C2H7K2NO13V2 [P-1] by r2SCAN+U+rVV10 -> volume 10.9 A^3/atom; vs observed: volume 11.30 Å³/atom (303 K, diffraction)
Ti2Mo3WC3 [P3m1] by LDA -> volume 12.1 A^3/atom
Ca2IrPdN2 [Pmmm] by PET-OMat-S (machine-learned potential) -> volume 17.0 A^3/atom
Rb8H3Cl4F [R-3m] by r2SCAN+rVV10 -> volume 29.9 A^3/atom
Re4MnSi2 [C2/c], spin polarization neglected by r²SCAN -> volume 13.1 A^3/atom
silane [I-43m], (111) in-plane biaxial strain of -2.4% by LDA -> volume 10.2 A^3/atom
Mg4Ta2Pd3Pt3 [P4/mmm] by HSE06 -> volume 15.7 A^3/atom
SeOF [P1] by r2SCAN+rVV10 -> volume 15.8 A^3/atom
Y2ZrScSn4 [Cm] by vdW-DF-cx -> volume 24.8 A^3/atom
La2Pd2Pt4Si [I4/mmm] by r²SCAN -> volume 18.9 A^3/atom
AlB2AsPSb [Cm] by PET-OMat-S (machine-learned potential) -> volume 17.8 A^3/atom
Y4NiPd3 [Pmm2] by r²SCAN -> volume 21.8 A^3/atom
Mg2PtAg2Pd [Pm] by MACE-MPA-0 (machine-learned potential) -> volume 16.9 A^3/atom
TaV2F [Cmcm], spin polarization neglected by r²SCAN -> volume 14.1 A^3/atom
LiBaSb [P-6m2] by r²SCAN -> volume 32.3 A^3/atom; vs observed: LiBaSb (P63/mmc): volume 31.22 Å³/atom (293 K, diffraction)
TaAu [Cmcm] by EAM (force field) -> volume 18.5 A^3/atom
ErTl [Pm-3m] by r²SCAN -> volume 26.1 A^3/atom; vs observed: volume 25.64 Å³/atom (diffraction)
SnGeO4 [I-4m2], (001) in-plane biaxial strain of +2% by SCAN+rVV10 -> volume 12.2 A^3/atom
TmNpO4 [R-3m] by r²SCAN -> volume 12.4 A^3/atom
spinel nickel germanate by PET-OMat-S (machine-learned potential) -> volume 10.3 A^3/atom
LaAc4Pt4 [C2/m] by r²SCAN -> volume 32.6 A^3/atom
YPd2Si2 [I4/mmm] by r2SCAN+rVV10 -> volume 16.8 A^3/atom
Ag2CdSiTe4 [I-4] by PET-OMat-S (machine-learned potential) -> volume 32.5 A^3/atom
Ga2SiSe [I-42d], (100) in-plane biaxial strain of +1% by LDA -> volume 22.8 A^3/atom
Pt3Ag2Cu [P-3m1] by OFR2 -> volume 15.0 A^3/atom
Cs3TlTe2O8 [P-3m1] by r²SCAN -> volume 22.8 A^3/atom
Sr2Pd3Al4Si [P-4m2] by r²SCAN -> volume 20.0 A^3/atom
SrNiF6 [R-3m], (11-20) in-plane biaxial strain of -1.5% by MACE-MPA-0+D3(BJ) (machine-learned potential) -> volume 12.6 A^3/atom; vs observed: unstrained SrNiF6 (R-3m): volume 12.02 Å³/atom (diffraction)
Sc4GeSe2O [P2/m] by r²SCAN -> volume 18.2 A^3/atom
ZrV3S5Te3 [P3m1] by r2SCAN+D3(BJ) -> volume 21.2 A^3/atom
PdAuIn [I4mm], -2.25% uniaxial strain along [001] by r²SCAN -> volume 17.7 A^3/atom
KTaWO6 [Ima2] by r²SCAN -> volume 15.7 A^3/atom